First-principles data

MgCd2HgSe4 (Pmm2) by hybrid DFT (HSE06) => calculated band gap 1.43 eV
NaBi2NbO6 (P21/c), (010) surface, 12.1 Å film by DFT (r2SCAN) => calculated band gap 3.02 eV
In<sub>2</sub>S<sub>3</sub> (P2<sub>1</sub>/m) by DD-r2SCANH => calculated band gap 2.32 eV; vs experimental value: In2S3 (β, I41/amd): band gap 2.0 eV
TiZr<sub>3</sub> (Cmcm) by DFT (r2SCAN) => calculated band gap 0.00 eV; vs experimental value: Ti0.25Zr0.75 (alloy, α (hcp), P63/mmc): band gap 0 eV (a metal, no gap)
InBeKF<sub>6</sub> (P2<sub>1</sub>/m) by hybrid DFT (HSE06) => calculated band gap 7.41 eV
AlSbSe<sub>3</sub> (Pmc2<sub>1</sub>) by HSE06+D3 => calculated band gap 1.85 eV
UPa<sub>3</sub>Rb<sub>3</sub>N<sub>8</sub> (R-3m) by hybrid DFT (HSE06) => calculated band gap 3.07 eV
TaLaO<sub>4</sub> (P2/c) by hybrid DFT (HSE06) => calculated band gap 5.55 eV
Ba<sub>2</sub>CN<sub>2</sub>O (R-3m) by WC => calculated band gap 2.82 eV
Mg<sub>2</sub>Cd<sub>4</sub>STe<sub>5</sub> (P3m1) by DD-RSH-CAM => calculated band gap 2.02 eV
Ag<sub>2</sub>KPS<sub>4</sub> (I-42m), at the r2SCAN geometry by G0W0 from HSE06 => calculated band gap 2.77 eV; vs experimental value: band gap 2.92 eV (powder, optical absorption edge)
TiRb<sub>2</sub>TeO<sub>6</sub> (Fm-3m) by DFT (r2SCAN) => calculated band gap 1.63 eV
SnCdP<sub>2</sub> chalcopyrite, strained +3% in shear between [110] and [001] by HISS => calculated band gap 1.59 eV; vs experimental value: unstrained SnCdP2 (I-42d): band gap 1.16 eV (300 K, reflectance spectra)
La2EuB10O19 (C2) by hybrid DFT (HSE06) => calculated band gap 2.97 eV
Sr2BiPuO6 (C2/m) by hybrid DFT (HSE06) => calculated band gap 2.36 eV
TlAgHgTe2 (Pmc21) by r2SCAN+rVV10 => calculated band gap 0.68 eV